First-principles data

1. SrCuAuSi2 (I-4m2, #119): r2SCAN real part of the relative permittivity at 633 nm 3.0, imaginary part of the dielectric constant at a wavelength of 633 nm 8.8
2. YCuTe2 (P3m1, #156), missing tellurium atom, site 1b at 1/3 2/3 0.75, in the growth that favours it most: r2SCAN+rVV10 with HSE06 band edges (remark: further charges may be stable) energy of formation for net charge +2 with the electron chemical potential at the VBM 2.53 eV, energy of formation for net charge +1 with the electron chemical potential at the VBM 2.93 eV, energy of formation for net charge 0 with the electron chemical potential at the VBM 2.96 eV
3. Zn3BeO4 (Pmn2_1, #31), missing zinc atom, site 2a at 0 0.15 0: r2SCAN with HSE06 band edges (−/2−) thermodynamic transition level above the valence band edge 1.67 eV, (−/2−) thermodynamic transition level below the conduction band edge 1.81 eV
4. TlBa2F7 (R-3, #148): r2SCAN shear modulus G 26 GPa, modulus of elasticity 70 GPa
5. (1 1 0)-oriented CoAgAl2 surface (Fm-3m, #225), 4.2 Å film: r2SCAN electron work function 4.34 eV
6. NH4VO2(SO4)·3H2O (P21): HSE06 calculated Eg^dir 4.70 eV, calculated electronic band gap Eg with SOC included 4.68 eV
7. DyAg5F8 (I-4, #82): r2SCAN energy offset between the first and second valence bands 0.31 eV
8. ordered In0.5Al0.5P (P3m1, #156), at 4 GPa: WC calculated minimum direct band gap 1.693 eV [expt.: In0.5Al0.5P (alloy, F-43m): smallest direct gap = 2.69 eV (film, 5 K)]
9. Ti3Au3Zn3Al2Ga (P-1, #2), P-1 order with 56% unlike pairs: HSE06 (remark: doubtful: it includes the strain energy of another functional's geometry) energy difference ΔE with respect to the P-1 arrangement having 67% dissimilar-atom pairs -0.882 meV per atom
10. Si2BAs (I-42d, #122): r2SCAN + SOC (remark: The undoped crystal's own electrons and holes change the coefficient by 10 μV/K or more up to 10¹⁸ per cm³ at 300 K, up to 10¹⁹ at 600 K and up to 10²⁰ at 900 K, and the second set's often at heavier doping and lower temperature too. Those values hang on the gap, and on giving electrons and holes the same relaxation time. r2SCAN usually makes a gap too narrow. HSE06 gives these bands a gap of 0.58 eV) σaa/τ at zero doping and T = 300 K 0.029 ×10¹⁸ per Ω m s, σaa/τ at zero doping and T = 600 K 0.89 ×10¹⁸ per Ω m s, σaa/τ at zero doping and T = 900 K 3.7 ×10¹⁸ per Ω m s, ratio of c-axis electrical conductivity to relaxation time at room temperature without doping 0.011 ×10¹⁸ per Ω m s, ratio of c-axis electrical conductivity to relaxation time at 600 K without doping 0.33 ×10¹⁸ per Ω m s, ratio of c-axis electrical conductivity to relaxation time at 900 K without doping 1.4 ×10¹⁸ per Ω m s
11. ordered PbZr0.75Ti0.25O3 (P1, #1), thallium replacing lead, site 1a at 0.24 0.5 0.74: r2SCAN with HSE06 band edges (+/−) thermodynamic transition level above the valence band edge 0.89 eV, (+/−) thermodynamic transition level below the conduction band edge 3.08 eV
12. MnNi2 (Immm, #71): r2SCAN maximum atomic magnetic moment μ_max 3.50 μB, saturation magnetization 0.00 T, magnitude of the spin polarisation P at the Fermi energy 0.00 %
13. Ca3AlN3 (P21/c): HSE06 calculated Eg^dir 3.77 eV
14. TiAlGe (P4/nmm, #129): r2SCAN 3d-projected electron count per Ti site in the occupied bands 3.0, centroid of the occupied Ti 3d PDOS (EF = 0) -1.48 eV, 3p-projected electron count per Al site in the occupied bands 1.9, centroid of the occupied Al 3p PDOS (EF = 0) -4.09 eV, 4s-projected electron count per Ge site in the occupied bands 1.3, centroid of the occupied Ge 4s PDOS (EF = 0) -8.85 eV
15. SrPtBr6 (C2/c): r2SCAN+rVV10 Vzz(Sr) 3.09 ×10²¹ V/m², EFG asymmetry (Sr) 0.39, magnitude of CQ(Sr) 22.8 MHz, Sr NQR frequency ν_NQR (highest line) 3.75 MHz
16. Li4Hg (I4/m): r2SCAN mean Li Bader volume 4.2 Å^3, mean Hg Bader volume 71.5 Å^3
17. (2 0 -1)-oriented AsTeSe surface (C2/m, #12), Se termination above Te: r2SCAN+rVV10 E_surf 0.18 J/m²
18. LuYO3 (C2, #5): r2SCAN (remark: signs depend on the cell's orientation) ionic Pockels tensor component r32^ion -0.21 pm/V, ionic Pockels tensor component r22^ion -0.09 pm/V, ionic Pockels tensor component r43^ion -0.07 pm/V, ionic Pockels tensor component r61^ion 0.01 pm/V, ionic Pockels tensor component r12^ion 0.01 pm/V, ionic Pockels tensor component r52^ion -0.01 pm/V
19. Li2LaTa2O7 (I4/mmm, #139): G0W0@r2SCAN G0W0 band narrowing at the Fermi level (r2SCAN starting point) -74 %, occupied bandwidth from G₀W₀ on top of r²SCAN 1.79 eV, G0W0 quasiparticle weight at the Fermi level (r2SCAN starting point) 0.551
20. ZnPbF6 (R-3, #148): r2SCAN (remark: without LO-TO splitting) ω_max(Γ) 545 1/cm
21. La6NiRhIn2 (P-1, #2): r2SCAN elastic tensor component C11 63.8 GPa, elastic tensor component C12 37.8 GPa, elastic tensor component C13 31.3 GPa, elastic tensor component C22 63.5 GPa, elastic tensor component C23 41.9 GPa, elastic tensor component C33 62.4 GPa
22. cubic BAs(110) on a tetragonal Cu2CdSiTe4(110) substrate: r2SCAN+rVV10 work of separation per unit area 0.59 J/m², minimum interfacial distance 2.12 Å, interfacial dipole shift 0.12 eV
23. Ti5Si3/Si(110): r2SCAN interface energy 0.70 J/m²
24. KMoP2O7 (P2_1/c, #14): r2SCAN+U max. atomic-sphere spin moment ms 1.74 μB, energy change from the most favourable altermagnetic order to the most favourable competing order -0.7 meV per magnetic atom
25. CaZrSe3 (C2/m, #12): r2SCAN calculated Eg^dir 1.14 eV
26. Tm2NiSn6 (Cmmm, #65): r2SCAN ħω_ph at 50% of cumulative ρ(77 K) 11 meV
27. La2Se3 (Pnma, #62): r2SCAN+rVV10 rms atomic displacement of lanthanum per Cartesian direction at 298 K 0.086 Å, rms atomic displacement of selenium per Cartesian direction at 298 K 0.092 Å
28. cubic BaZrO3 (Pm-3m): BSE on r2SCAN X-ray linear dichroism (XLD) at the oxygen K edge 0.00 Mb, Bethe-Salpeter exciton binding energy Eb of the first O 1s absorption peak 0.0 eV
29. K4Au6S5 (P-62c, #190): r2SCAN+rVV10 avg. Bader charge (K) 0.83 e, avg. Bader charge (Au) -0.01 e, avg. Bader charge (S) -0.65 e
30. Rh4PdPt2 (R-3m, #166): r2SCAN volume scaling exponent of the magnetic moment 20.2, bulk modulus 242 GPa
31. Hf5ZrRu6 (Cmmm), neutral Hf vacancy (site 1 of 3), 36-atom cell: HISS average DOS within approximately ±0.4 eV of the Fermi level 0.198 states/eV per atom
32. Zr3GaAl3 (C2/m): r2SCAN formation energy from the elements -0.55 eV per atom